Simulation summary

compound, space group, system, functional, atomic volume [Å^3/atom], measured
HgF2, Pnma, -, PET-MAD-S 1.6+D3(BJ) (machine-learned potential), 13, HgF2 (Fm-3m): volume 14.17 Å³/atom (diffraction)
TaPt₈, "I4/mmm, no. 139", -, optB88-vdW, 16, -
Ta2NbN, P4/nmm, -, r²SCAN, 14, -
MgBe₃Te₄, "Pmc2₁, no. 26", -, r2SCAN+rVV10, 25, -
La2CoAg, R3m, -, r²SCAN, 27, -
Ag₅Li₃, "P4/mmm, no. 123", ε_biax = +1% in the (110) plane, optB88-vdW, 18, -
ZrZnIn2, P4/mmm, -, PET-OMat-S (machine-learned potential), 20, -
YCuOSe, P4/nmm, at 5 GPa, SevenNet-l3i5 (machine-learned potential), 16, -
NiSi, Fm-3m, -, r²SCAN, 13, NiSi (Pnma): volume 12.10 Å³/atom (diffraction)
TiSi3O8, P2/m, -, rigid-ion Morse (force field), 9, -
ordered Ga₀.₇₅Al₀.₂₅P₀.₂₅As₀.₇₅, "Pmm2, no. 25", -, LDA, 22, -
Ba₂C, "P4/mmm, no. 123", -, r²SCAN, 44, -
Ta₂Si₃C₅, "P3m1, no. 156", -, GGA-PBEsol, 12, -
Be₃SeTe₂, "Cc, no. 9", -, PET-MAD-S 1.6 (machine-learned potential), 21, -
CsSrInCl₆, "P312, no. 149", -, PET-MAD-S 1.6 (machine-learned potential), 37, -
orthorhombic BTO, -, -, MACE-MPA-0 (machine-learned potential), 13, volume 12.85 Å³/atom (diffraction)